Calculated properties

| Compound | Space group | System | Functional | Remark | Result | lab value |
|---|---|---|---|---|---|---|
| TlKF₂ | P4/mmm | - | hybrid DFT (HSE06) | - | calculated band gap 3.7 eV | - |
| Co₃Mn | Pmmn | - | DFT (r2SCAN) | - | density 8.27 g/cm³; cohesive energy 4.28 eV/atom; states at Fermi level 0.863 per eV per atom | - |
| BeBa₂Si₃ | Imm2 | - | isotropic Eliashberg theory in PBEsol | - | superconducting temperature by isotropic Eliashberg theory 0.5 K | - |
| RhTcSrSi₂ | P4/nmm | - | DFT-PBEsol | - | net magnetic moment 0.0 μB/atom | - |
| V₂ZrH₆ | I4/mmm | NM calculation | DFT (r2SCAN) | - | density 5.19 g/cm³; cohesive energy 3.58 eV/atom; states at Fermi level 0.328 per eV per atom | - |
| B2 RuTi | Pm3̄m | +1% biaxial strain parallel to (110) | DFT-PBEsol | without LO-TO splitting | highest zone-center phonon frequency 228 cm-1 | - |
| Be₂ScC₂ | P3̄m1 | - | DFT (r2SCAN) | - | calculated band gap 0.0 eV | - |
| ordered Mg₀.₂₅Zn₀.₇₅F₂ | Immm | - | PBE+D3(BJ) | doubtful | hole mass (harmonic mean over directions) 1.921 m_e | - |
| Sc₂ZnS₄ thiospinel | - | - | hybrid DFT (HSE06) | - | calculated band gap 1.6 eV | band gap 2.07 eV (powder, diffuse reflectance) |
| W3MnB4 | Amm2 | - | DFT (r2SCAN) | - | net magnetic moment 0.3 μB/atom | - |
| defect chalcopyrite ZnGa2Se4 | I-4 | (102) surface, atoms: as cut | band alignment in G0W0 (on r2SCAN's bands) | - | surface ionisation energy by G0W0 6.66 eV; surface electron affinity by G0W0 3.71 eV | - |
| IrSBr₅ | P1̄ | - | r2SCAN+rVV10 | - | density 5.12 g/cm³; cohesive energy 2.84 eV/atom | - |
| BiCs₂Se₆ | R3̄ | - | r2SCAN+rVV10 | - | share of sunlight that a flat surface absorbs 73 %; plasmonic quality −ε1/ε2 at 633 nm 0.00; reflectance at 633 nm 22 %; transmittance of daylight through a film 200 nm thick 3 %; contrast of the reflectance between polarisations at 633 nm 1 points | - |
| Zn₃Cs₂TeS₃ | Cc | - | r2SCAN+rVV10 | - | volume 27 Å³/atom | - |
| AlDyO₃ perovskite | - | - | DFT-PBE | 4f moments left out | net magnetic moment 0.0 μB/atom | - |
| GaHgBSe₄ | I4̄ | - | DFT (r2SCAN) | - | electronic permittivity 7.86 | - |